Formula  Symmetry  Case  Functional  Atomic volume [A^3/atom]  experiment
Ba₂AlAu  Amm2  -  r2SCAN+SOC  35.3  -
K₂Mg₂Si₂O₇  P3̄1m  at 4.5 GPa  PBEsol  10.9  -
Mn₂Pt₉Cu  P4/mmm  -  r2SCAN  14.8  -
LiCoP₂O₇  P2₁/c  -  r2SCAN+U  11.3  -
MgHf2C  R3m  -  optB88-vdW  18.2  -
Fr2CuAgO4  Amm2  -  r2SCAN  24.3  -
TiPt2Cu  I4/mmm  -  r2SCAN  14.2  -
HfSeTe  P2₁/m  -  rev-vdW-DF2  27.9  -
La₃Bi₂Te  Immm  -  SG4  34.2  -
body-centered cubic Rb  -  -  PBEsol  86.0  volume = 88.56 Å³/atom (90 K, diffraction)
BaMgAsF  P4/nmm  -  r2SCAN  23.2  -
Ca₂NF  Fd3̄m  -  PBEsol  15.0  -